Reported measurements

Q: What unit cell volume has been measured for Ba3SiI2 (Fddd, Z = 16, diffraction)?
A: 4180 Å³.

Q: What unit cell volume has been measured for C2H4O (I4, 56 atoms per cell, 150 K, diffraction)?
A: 451 Å³.

Task: give the experimental result for CeSnAu (P63mc, Z = 2, diffraction).
Answer: unit cell volume 149 Å³

Q: What unit cell volume has been measured for ScH3NCl3 (P-1, 32 atoms per cell, diffraction)?
A: 548 Å³.

Q: What unit cell volume has been measured for YbS (Fm-3m, 8 atoms per cell, polycrystal, 300 K, X-ray diffraction)?
A: 185 Å³.

Task: give the experimental result for Cu2FeSnS4 (tetragonal zincblende superstructure, I-42m, 16 atoms per cell).
Answer: unit cell volume 320 Å³

Task: give the experimental result for AlP (cubic, F-43m, 8 atoms per cell).
Answer: unit cell volume 160 Å³

Task: give the experimental result for NdBa2Cu3O6 (tetragonal, P4/mmm, 12 atoms per cell, oxygen-deficient).
Answer: unit cell volume 180 Å³